crystal & symmetry & system & functional & computed band gap [eV] & measured \\
\hline
δ-LiAlO$_{2}$ & - & (1 1 0) surface plane, d$_{slab}$ = 5.5 Å & DFT-r2SCAN & 4.5 & - \\
V$_{2}$Se & P4/nmm, no. 129 & - & HSE06+D3(BJ) & 0.0 & - \\
Cu$_{2}$BS$_{3}$ & Cc, no. 9 & - & DFT-HSE06 & 0.0 & - \\
zircon GdVO$_{4}$ & - & (100)-plane biaxial strain: -1.5% & DFT-HSE06 & 4.5 & - \\
CaAg$_{2}$(CO$_{3}$)$_{2}$ & P$\bar{1}$, no. 2 & - & DFT-HSE06 & 3.4 & - \\
alpha-Si3N4 & P31c & +2.25% shear strain between [0001] and [11-20] & CAM-B3LYP & 9.5 & unstrained Si3N4 (P31c): optical gap = 5.6 eV (powder, diffuse reflectance edge) \\
ordered Hf$_{0.5}$Zr$_{0.5}$Al & Amm2, no. 38 & - & DFT-r2SCAN & 0.0 & - \\
Cs$_{2}$ZnCl$_{3}$F$_{2}$ & Amm2, no. 38 & ε_[010] = +0.5%, uniaxial & DFT-PBEsol & 0.0 & - \\
BaO & P6$_{3}$mc, no. 186 & - & DFT-HSE06 & 3.5 & BaO (NaCl structure, Fm-3m): band gap = 3.98 eV (2 K, direct, at X) \\
antifluorite Li2Te & Fm-3m & - & r2SCAN+D4 & 2.9 & - \\
Be2Zn2TeSe3 & Pm & - & DFT-HSE06 & 2.4 & - \\
monoclinic Lu$_{2}$O$_{3}$ & - & - & DFT-HSE06 & 5.7 & Lu2O3 (Ia-3): band gap = 5.5 eV (optical edge) \\
Sc$_{2}$AlN$_{3}$ & I4/mmm, no. 139 & - & DFT-HSE06 & 1.3 & - \\
InAl$_{3}$PAs$_{3}$ & Pmm2, no. 25 & pressurized to 2 GPa & HSE12s & 1.8 & - \\
Sr$_{2}$BeSi$_{2}$O$_{7}$ & P$\bar{4}$2$_{1}$m, no. 113 & - & DFT-HSE06 & 6.8 & - \\
ZrRhCuGa & F$\bar{4}$3m, no. 216 & - & DFT-r2SCAN & 0.0 & - \\